With HSE06, we obtain for SnGe2F6 (space group C2/c) a computed bandgap energy of 4.60 eV.

Calculations on PaLiKS3 (space group P21/m) with r2SCAN+rVV10 yield a computed bandgap energy of 0.64 eV.

Calculations on K2TeClF5 (space group P21/c) with HSE06 yield a computed bandgap energy of 6.08 eV.

Calculations on Cs2La2Te3S (space group P3m1) with HSE06 yield a computed bandgap energy of 2.13 eV.

With HSE06, we obtain for W3HfCs2O12 (space group C2) a computed bandgap energy of 4.41 eV. Experimentally, CsHf0.5W1.5O6 (alloy, Fd-3m) has a band gap of 3.5 eV (diffuse reflectance).

With HSE06, we obtain for HfRh2Ga (space group Immm) a computed bandgap energy of 0.00 eV.

Calculations on In2Al2PSb3 (space group Pmm2) with HSE06 yield a computed bandgap energy of 1.02 eV.

With r2SCAN, we obtain for Ta3Hf2Si4 (space group P21/c) a computed bandgap energy of 0.00 eV.

With r2SCAN, we obtain for In3Au2Ca3 (space group P-62m) a computed bandgap energy of 0.00 eV.

Calculations on Sn2CdHgCs4 (space group P42/m) with HSE06 yield a computed bandgap energy of 0.99 eV.

Calculations on PbPtYLi (space group F-43m) with vdW-DF-cx yield a computed bandgap energy of 0.25 eV.

With HSE06, we obtain for GaDy3S6 (space group Cmc21) (remark: 4f levels left out) a computed bandgap energy of 3.03 eV. Experimentally, it has a band gap of 2.8 eV (powder, optical absorption edge).